Simulation summary

1. La3Co14Ir [P-62m]: r2SCAN atomic volume 15.0 Å³ per atom
2. GaSbO4 [P2/c]: LAK atomic volume 10.8 Å³ per atom
3. strontium silver zinc fluoride SrAg<sub>2</sub>ZnF<sub>6</sub> [P2<sub>1</sub>/c]: r2SCAN atomic volume 14.6 Å³ per atom
4. Ag<sub>2</sub>HgGeSe<sub>3</sub>S [Cm]: r2SCAN+rVV10 atomic volume 24.9 Å³ per atom
5. MnF3 [P4/m]: r2SCAN+U atomic volume 14.7 Å³ per atom; vs experimental value: MnF3 (C2/c): volume = 12.55 Å³/atom (diffraction)
6. antimony selenide [P-1], NSP calculation: r2SCAN+rVV10 atomic volume 31.4 Å³ per atom; vs experimental value: Sb2Se3 (Pnma): volume = 27.09 Å³/atom (diffraction)
7. europium ruthenium arsenide EuRu<sub>2</sub>As<sub>2</sub> [I4/mmm]: r2SCAN atomic volume 18.8 Å³ per atom
8. La<sub>6</sub>Cu<sub>2</sub>SiGeSe<sub>14</sub> [P3], uniaxial strain ε = -3.6% along [1-100]: HSE06 atomic volume 25.3 Å³ per atom
9. TiNbAl intermetallic [P6<sub>3</sub>/mmc]: HSEsol atomic volume 16.2 Å³ per atom
10. Ba<sub>2</sub>Eu(AsO<sub>4</sub>)<sub>2</sub> [R-3m]: r2SCAN atomic volume 15.3 Å³ per atom
11. BeHgGe<sub>2</sub>As<sub>4</sub> [Fmm2]: r2SCAN atomic volume 22.4 Å³ per atom
12. lithium tantalum oxide Li<sub>8</sub>TaO<sub>6</sub> [P-1]: r2SCAN atomic volume 8.6 Å³ per atom